BiRbTe₂ (space group R-3m) by r2SCAN+rVV10 -> vibrational entropy (50 K) 46.8 J/(mol K), vibrational entropy (100 K) 101.6 J/(mol K), vibrational entropy (200 K) 166.4 J/(mol K), vibrational entropy (298 K) 205.6 J/(mol K), vibrational entropy (600 K) 274.8 J/(mol K), vibrational entropy (1000 K) 325.6 J/(mol K)
H₃OBF₄ (space group P-1) by r2SCAN+rVV10 -> vibrational entropy (50 K) 15.3 J/(mol K), vibrational entropy (100 K) 43.2 J/(mol K), vibrational entropy (200 K) 94.5 J/(mol K), vibrational entropy (298 K) 137.7 J/(mol K), vibrational entropy (600 K) 237.6 J/(mol K), vibrational entropy (1000 K) 327.6 J/(mol K)
Ba₄KSb₃O (space group I4/mcm) by r2SCAN+rVV10 -> vibrational entropy (50 K) 77.4 J/(mol K), vibrational entropy (100 K) 183.6 J/(mol K), vibrational entropy (200 K) 320.4 J/(mol K), vibrational entropy (298 K) 405.9 J/(mol K), vibrational entropy (600 K) 559.8 J/(mol K), vibrational entropy (1000 K) 674.1 J/(mol K)
In₂Ag₂SeS₃ (space group C2) by r2SCAN+rVV10 -> vibrational entropy (50 K) 67.2 J/(mol K), vibrational entropy (100 K) 138.4 J/(mol K), vibrational entropy (200 K) 244.8 J/(mol K), vibrational entropy (298 K) 316.8 J/(mol K), vibrational entropy (600 K) 451.2 J/(mol K), vibrational entropy (1000 K) 552.0 J/(mol K)
monoclinic MgBa₂Si₂O₇ by r2SCAN meta-GGA -> vibrational entropy (50 K) 20 J/(mol K), vibrational entropy (100 K) 70 J/(mol K), vibrational entropy (200 K) 163 J/(mol K), vibrational entropy (298 K) 239 J/(mol K), vibrational entropy (600 K) 408 J/(mol K), vibrational entropy (1000 K) 551 J/(mol K)
HfBi₃K₃Se₈ (space group R-3m) by r2SCAN+rVV10 -> vibrational entropy (50 K) 106 J/(mol K), vibrational entropy (100 K) 273 J/(mol K), vibrational entropy (200 K) 501 J/(mol K), vibrational entropy (298 K) 645 J/(mol K), vibrational entropy (600 K) 903 J/(mol K), vibrational entropy (1000 K) 1092 J/(mol K)
Sr₂PtO₈H₈ (space group P2₁/c) by r2SCAN meta-GGA -> vibrational entropy (50 K) 23 J/(mol K), vibrational entropy (100 K) 78 J/(mol K), vibrational entropy (200 K) 190 J/(mol K), vibrational entropy (298 K) 287 J/(mol K), vibrational entropy (600 K) 507 J/(mol K), vibrational entropy (1000 K) 699 J/(mol K)
ordered W₀.₅Mo₀.₅Se₂ (space group P-6m2) by r2SCAN+rVV10 -> vibrational entropy (50 K) 7.2 J/(mol K), vibrational entropy (100 K) 26.1 J/(mol K), vibrational entropy (200 K) 62.4 J/(mol K), vibrational entropy (298 K) 88.8 J/(mol K), vibrational entropy (600 K) 138.9 J/(mol K), vibrational entropy (1000 K) 176.7 J/(mol K)
Lu₂O₄ (space group C2/m) by r2SCAN meta-GGA -> vibrational entropy (50 K) 8.4 J/(mol K), vibrational entropy (100 K) 30.6 J/(mol K), vibrational entropy (200 K) 79.8 J/(mol K), vibrational entropy (298 K) 122.4 J/(mol K), vibrational entropy (600 K) 213.0 J/(mol K), vibrational entropy (1000 K) 286.2 J/(mol K)
L10 PtV by r2SCAN meta-GGA -> vibrational entropy (50 K) 5.2 J/(mol K), vibrational entropy (100 K) 20.0 J/(mol K), vibrational entropy (200 K) 46.4 J/(mol K), vibrational entropy (298 K) 64.4 J/(mol K), vibrational entropy (600 K) 98.2 J/(mol K), vibrational entropy (1000 K) 123.4 J/(mol K)
Se₂S (space group P2₁) by r2SCAN+rVV10 -> vibrational entropy (50 K) 20.7 J/(mol K), vibrational entropy (100 K) 47.7 J/(mol K), vibrational entropy (200 K) 87.3 J/(mol K), vibrational entropy (298 K) 114.3 J/(mol K), vibrational entropy (600 K) 164.4 J/(mol K), vibrational entropy (1000 K) 202.2 J/(mol K)
CaH4C4O6 (space group C2221) by r2SCAN meta-GGA -> vibrational entropy (50 K) 12 J/(mol K), vibrational entropy (100 K) 45 J/(mol K), vibrational entropy (200 K) 114 J/(mol K), vibrational entropy (298 K) 174 J/(mol K), vibrational entropy (600 K) 326 J/(mol K), vibrational entropy (1000 K) 472 J/(mol K)
wurtzite-stannite CdCu₂SiSe₄ by r2SCAN meta-GGA -> vibrational entropy (50 K) 44.8 J/(mol K), vibrational entropy (100 K) 115.2 J/(mol K), vibrational entropy (200 K) 222.4 J/(mol K), vibrational entropy (298 K) 294.4 J/(mol K), vibrational entropy (600 K) 428.8 J/(mol K), vibrational entropy (1000 K) 529.6 J/(mol K)
AlCo₈ (space group I4/mmm) by r2SCAN meta-GGA -> vibrational entropy (50 K) 9.0 J/(mol K), vibrational entropy (100 K) 54.0 J/(mol K), vibrational entropy (200 K) 157.5 J/(mol K), vibrational entropy (298 K) 234.0 J/(mol K), vibrational entropy (600 K) 383.4 J/(mol K), vibrational entropy (1000 K) 495.9 J/(mol K)
CsOH (space group Pnma) by r2SCAN meta-GGA -> vibrational entropy (50 K) 19.2 J/(mol K), vibrational entropy (100 K) 42.6 J/(mol K), vibrational entropy (200 K) 73.5 J/(mol K), vibrational entropy (298 K) 94.2 J/(mol K), vibrational entropy (600 K) 135.3 J/(mol K), vibrational entropy (1000 K) 168.0 J/(mol K); vs measured: CsOH (Cmcm): standard entropy 104.2 J/(mol K) (298.15 K, adiabatic calorimetry)
Mn₂Ca₃Si₄O₁₄ (space group C2/c) by r2SCAN+U -> vibrational entropy (50 K) 18 J/(mol K), vibrational entropy (100 K) 83 J/(mol K), vibrational entropy (200 K) 237 J/(mol K), vibrational entropy (298 K) 375 J/(mol K), vibrational entropy (600 K) 692 J/(mol K), vibrational entropy (1000 K) 964 J/(mol K)
Pd(NO3)2 (space group P21/c) by r2SCAN+rVV10 -> vibrational entropy (50 K) 15.3 J/(mol K), vibrational entropy (100 K) 47.7 J/(mol K), vibrational entropy (200 K) 107.1 J/(mol K), vibrational entropy (298 K) 155.7 J/(mol K), vibrational entropy (600 K) 268.2 J/(mol K), vibrational entropy (1000 K) 368.1 J/(mol K)
V₃Sr₅O₁₂Br (space group P6₃/m) by r2SCAN meta-GGA -> vibrational entropy (50 K) 57 J/(mol K), vibrational entropy (100 K) 172 J/(mol K), vibrational entropy (200 K) 374 J/(mol K), vibrational entropy (298 K) 525 J/(mol K), vibrational entropy (600 K) 840 J/(mol K), vibrational entropy (1000 K) 1094 J/(mol K)
Mn₃ZnF₈ (space group C222) by r2SCAN+U -> vibrational entropy (50 K) 29 J/(mol K), vibrational entropy (100 K) 90 J/(mol K), vibrational entropy (200 K) 216 J/(mol K), vibrational entropy (298 K) 314 J/(mol K), vibrational entropy (600 K) 509 J/(mol K), vibrational entropy (1000 K) 658 J/(mol K)
K4HgSb2 (space group R-3m) by r2SCAN+rVV10 -> vibrational entropy (50 K) 80.5 J/(mol K), vibrational entropy (100 K) 171.5 J/(mol K), vibrational entropy (200 K) 282.8 J/(mol K), vibrational entropy (298 K) 350.7 J/(mol K), vibrational entropy (600 K) 471.8 J/(mol K), vibrational entropy (1000 K) 560.7 J/(mol K)
Eu₂RbBr₅ (space group I4/mcm) by r2SCAN+rVV10 -> vibrational entropy (50 K) 76.8 J/(mol K), vibrational entropy (100 K) 179.2 J/(mol K), vibrational entropy (200 K) 307.2 J/(mol K), vibrational entropy (298 K) 384.8 J/(mol K), vibrational entropy (600 K) 522.4 J/(mol K), vibrational entropy (1000 K) 624.8 J/(mol K)
MnMg₂O₄ (space group Cmmm) by r2SCAN+U -> vibrational entropy (50 K) 2.1 J/(mol K), vibrational entropy (100 K) 11.9 J/(mol K), vibrational entropy (200 K) 51.1 J/(mol K), vibrational entropy (298 K) 93.8 J/(mol K), vibrational entropy (600 K) 194.6 J/(mol K), vibrational entropy (1000 K) 278.6 J/(mol K)
BeLa₃SbS₇ (space group P6₃) by r2SCAN meta-GGA -> vibrational entropy (50 K) 46 J/(mol K), vibrational entropy (100 K) 133 J/(mol K), vibrational entropy (200 K) 282 J/(mol K), vibrational entropy (298 K) 388 J/(mol K), vibrational entropy (600 K) 587 J/(mol K), vibrational entropy (1000 K) 737 J/(mol K)
ordered Ba₀.₈Ca₀.₂Te (space group R-3m) by r2SCAN+rVV10 -> vibrational entropy (50 K) 18.4 J/(mol K), vibrational entropy (100 K) 44.2 J/(mol K), vibrational entropy (200 K) 76.2 J/(mol K), vibrational entropy (298 K) 95.6 J/(mol K), vibrational entropy (600 K) 130.2 J/(mol K), vibrational entropy (1000 K) 155.6 J/(mol K)
CoK₂F₄ (space group C2/m) by r2SCAN+U -> vibrational entropy (50 K) 17.5 J/(mol K), vibrational entropy (100 K) 65.1 J/(mol K), vibrational entropy (200 K) 149.1 J/(mol K), vibrational entropy (298 K) 209.3 J/(mol K), vibrational entropy (600 K) 325.5 J/(mol K), vibrational entropy (1000 K) 413.0 J/(mol K)
MoTa₂Ba₃O₉ (space group P-3m1) by r2SCAN+U -> vibrational entropy (50 K) 27 J/(mol K), vibrational entropy (100 K) 98 J/(mol K), vibrational entropy (200 K) 237 J/(mol K), vibrational entropy (298 K) 350 J/(mol K), vibrational entropy (600 K) 584 J/(mol K), vibrational entropy (1000 K) 766 J/(mol K)
RuNa₃H₇ (space group P4₂/mnm) by r2SCAN meta-GGA -> vibrational entropy (50 K) 18 J/(mol K), vibrational entropy (100 K) 56 J/(mol K), vibrational entropy (200 K) 121 J/(mol K), vibrational entropy (298 K) 174 J/(mol K), vibrational entropy (600 K) 296 J/(mol K), vibrational entropy (1000 K) 410 J/(mol K)
FeZnAgF₆ (space group P-31c) by r2SCAN+U -> vibrational entropy (50 K) 30.6 J/(mol K), vibrational entropy (100 K) 83.7 J/(mol K), vibrational entropy (200 K) 179.1 J/(mol K), vibrational entropy (298 K) 252.0 J/(mol K), vibrational entropy (600 K) 396.9 J/(mol K), vibrational entropy (1000 K) 508.5 J/(mol K)
rock-salt RbCl (space group Fm-3m) by r2SCAN+rVV10 -> vibrational entropy (50 K) 17.4 J/(mol K), vibrational entropy (100 K) 42.0 J/(mol K), vibrational entropy (200 K) 73.4 J/(mol K), vibrational entropy (298 K) 92.6 J/(mol K), vibrational entropy (600 K) 127.2 J/(mol K), vibrational entropy (1000 K) 152.6 J/(mol K); vs measured: standard entropy 95.9 J/(mol K) (298.15 K, evaluated compilation)
Al₂₀Cr₂Ca (space group Fd-3m) by r2SCAN meta-GGA -> vibrational entropy (50 K) 25 J/(mol K), vibrational entropy (100 K) 131 J/(mol K), vibrational entropy (200 K) 380 J/(mol K), vibrational entropy (298 K) 570 J/(mol K), vibrational entropy (600 K) 948 J/(mol K), vibrational entropy (1000 K) 1235 J/(mol K)
CaCr2O4 (space group Pnma) by r2SCAN+U -> vibrational entropy (50 K) 2.1 J/(mol K), vibrational entropy (100 K) 14.0 J/(mol K), vibrational entropy (200 K) 58.1 J/(mol K), vibrational entropy (298 K) 102.9 J/(mol K), vibrational entropy (600 K) 206.5 J/(mol K), vibrational entropy (1000 K) 291.2 J/(mol K); vs measured: CaCr2O4 (orthorhombic): standard entropy 121 J/(mol K)
UCa₂Tl₃Se₆ (space group C2/m) by r2SCAN+rVV10 -> vibrational entropy (50 K) 112 J/(mol K), vibrational entropy (100 K) 247 J/(mol K), vibrational entropy (200 K) 430 J/(mol K), vibrational entropy (298 K) 544 J/(mol K), vibrational entropy (600 K) 750 J/(mol K), vibrational entropy (1000 K) 902 J/(mol K)